| Formula | Space group | Case | Method | Remark | Result | experimental value |
|---|---|---|---|---|---|---|
| La4Ga3 | R-3m | - | r²SCAN | - | N(EF) 1.13 per eV per atom | - |
| MoC3OS2Cl7 | Pc | - | r2SCAN+U+rVV10 | - | density-of-states mass of conduction electrons 4.3 m_e; effective DOS Nc (T = 300 K) 2.2e+20 cm⁻³; energy separation to the next conduction band of the same spin 0.05 eV; separation between the spin-up and spin-down conduction band minima 0.00 eV; effective mass of a hole (m*h) 35 m_e; effective hole mass for density of states calculations 8.1 m_e | - |
| In4HgSb4S | R3m | - | PBEsol | - | min. optical phonon freq. at Γ (imag. as negative) 16.52 cm-1 | - |
| YOCl | R-3m | at 300 K | r2SCAN+rVV10 | - | frequency below which phonons contribute 50% of κL 76 cm-1; frequency below which phonons contribute 90% of κL 154 cm-1 | - |
| AgZnVO4 | I-4 | Ag vacancy | r2SCAN with HSE06 band edges | further charges may be stable | trap level Et − Ev (0/−1) 1.23 eV; trap depth Ec − Et (0/−1) 2.53 eV | - |
| RhNiSrBa | R3m | - | r2SCAN+rVV10 | - | σ_abs/V for a small spherical nanoparticle in water at λ = 400–700 nm 20 μm²/μm³; σ_abs/V for a small spherical nanoparticle in water at λ = 700–1350 nm 6.5 μm²/μm³ | - |
| cubic SnCsCl3 | - | - | r2SCAN+rVV10 | - | cell volume per atom 34 Å³/atom | volume = 33.35 Å³/atom (diffraction) |
| KHSeO3 | P-1 | - | r²SCAN | - | C24 -4.2 GPa; C25 0.9 GPa; C26 -3.1 GPa; C34 -0.3 GPa; C35 4.5 GPa; C36 0.4 GPa | - |
| α-Dy | - | - | r²SCAN | - | Re(ε) at 633 nm 0.48; imaginary relative permittivity (2nk) at 633 nm 20 | - |
| Ag2La6N | P2_1/c | - | r²SCAN | - | mean Bader basin volume V_Bader of La 30.5 Å³; mean Bader basin volume V_Bader of Ag 35.4 Å³; mean Bader basin volume V_Bader of N 15.2 Å³ | - |
| Al2PdTi | P4/mmm | - | r²SCAN | - | Ti 3d orbital occupancy per atom 3.0; occupied Ti 3d band center relative to the Fermi level -1.59 eV; Pd 4d orbital occupancy per atom 9.2; occupied Pd 4d band center relative to the Fermi level -3.78 eV; Al 3p orbital occupancy per atom 2.3; occupied Al 3p band center relative to the Fermi level -3.39 eV | - |
| CoNSe | C2/m | - | r2SCAN+U+rVV10 | without LO-TO splitting | highest phonon wavenumber at q = 0 (without LO–TO splitting) 2389 cm-1 | - |
| Al3GaO6 | P-1 | electron carriers | HSE06 with spin–orbit coupling | - | absolute Seebeck coefficient S(T = 300 K) at doping level N = 1e+18 cm⁻³ -367 uV/K; absolute Seebeck coefficient S(T = 300 K) at doping level N = 1e+19 cm⁻³ -180 uV/K; absolute Seebeck coefficient S(T = 300 K) at doping level N = 1e+20 cm⁻³ -52 uV/K | - |
| CuRu5V4 | P4/mmm | - | r2SCAN with spin–orbit coupling | - | magnetocrystalline anisotropy coefficient -0.0076 MJ/m³; MAE -0.0032 meV per magnetic atom; spin magnetisation 0.10 T | - |
| Os3Pd4 | C2/m | - | PBEsol+DMFT | - | largest persistent d-electron local moment in the paramagnet 0.033 Bohr magnetons; largest instantaneous d-electron local moment 0.811 Bohr magnetons; quasiparticle mass enhancement 1.030 | - |
| Ti3La4O12 | R-3 | - | PET-OMAD-S (machine-learned potential) | doubtful: this method may have relaxed the cell to another structure than the given one | cell volume per atom 13 Å³/atom | volume = 12.33 Å³/atom (diffraction) |